Computed values

[r²SCAN+rVV10 with HSE06 band edges] B2 HoRh(110)/cubic KBr(100) interface (remark: this method failed a lab check: a barrier's change between two metals on one substrate; 4f levels left out): n-type Schottky barrier height = 1.27 eV, p-type Schottky barrier height = 4.25 eV
[r2SCAN] PuSn2 (space group I41/amd): bulk modulus B = 60 GPa
[r2SCAN] Pd2CuSn4 (space group R-3m), pressure: 4 GPa: wavenumber of the lowest-lying optical phonon at the Brillouin zone centre (negative if imaginary) = 56.46 1/cm
[r²SCAN+rVV10] orthorhombic BaCl2(100) with a rock-salt LaBi(100) overlayer (remark: this method failed a lab check: work of separation): interface separation energy = 0.813 J/m2
[r2SCAN] DyNiGe3 (space group Cmmm): modulus of rigidity = 69.2 GPa, Young's modulus = 171 GPa, Poisson coefficient = 0.24, crystal density = 8.22 g/cm^3, bulk modulus (K) = 107 GPa, universal anisotropy factor A_U = 0.19
[r²SCAN + spin-orbit coupling] TaOF3 (space group P4_2/mnm): SOC-induced valence-band spin splitting = 0.00 meV, α (VB spin splitting) = 0.00 eV Å, SOC-induced conduction-band spin splitting = 0.00 meV, conduction band spin splitting parameter α_c = 0.00 eV Å
[PBEsol] CePd2In (space group Fm-3m) (remark: doubtful: the cell is unstable against strain in DFT): elastic stiffness coefficient c11 = 156.6 GPa, elastic stiffness coefficient c12 = 94.02 GPa, elastic stiffness coefficient c44 = -17.13 GPa
[r²SCAN shifted to the HSE06 gap] Na6InCl8 (space group Fm-3m): α_dir(589 nm) = 0.00 per μm, ideal PCE at 0.5 μm absorber thickness (direct transitions only) = 4.0 %
[mBJ] MgZn2O3 (space group Pmm2): computed minimum vertical band gap = 3.115 eV; vs experiment: MgZn2O3 (alloy, P63mc): band gap 3.99 eV (film, optical transmission)
[r2SCAN] WRh5Pt2 (space group I4/mmm) (remark: metallic, and in good metals electrons carry most of the heat): Pugh ratio (K/G) = 1.96, longitudinal acoustic velocity = 5.50 km/s, v_t = 3.03 km/s, mean sound speed = 3.38 km/s, T_D = 414 K, κ_ph,min = 1.1 W/mK
[r2SCAN] La2Ga3Al5 (space group Ibam): average Bader charge of La = 1.38 e, average Bader charge of Ga = -1.78 e, average Bader charge of Al = 0.52 e
[r²SCAN+rVV10] cubic BaTe(100) with a bcc Ta(100) overlayer: smallest cross-interface atomic separation = 2.93 Å, dipole-induced potential shift at the interface = 1.29 eV
[r²SCAN+U] β-VO(SO4) (space group Pnma): second-order elastic constant C11 = 129 GPa, second-order elastic constant C12 = 37.1 GPa, second-order elastic constant C13 = 34.1 GPa, second-order elastic constant C22 = 287 GPa, second-order elastic constant C23 = 20.3 GPa, second-order elastic constant C33 = 63.0 GPa
[r2SCAN] Ta2FeAl3 (space group P6_3/mmc): logarithmic derivative of the magnetic moment with respect to volume = 1.38, bulk modulus (K) = 172 GPa
[HSE03] Cs2VF4 (space group I4/mmm), (100) surface, 8.5 Å film (remark: not the ground state): computed electronic band gap = 1.7 eV
[PET-MAD-S 1.6 (machine-learned potential)] InAl5P3Sb3 (space group P3m1): bulk modulus B = 61 GPa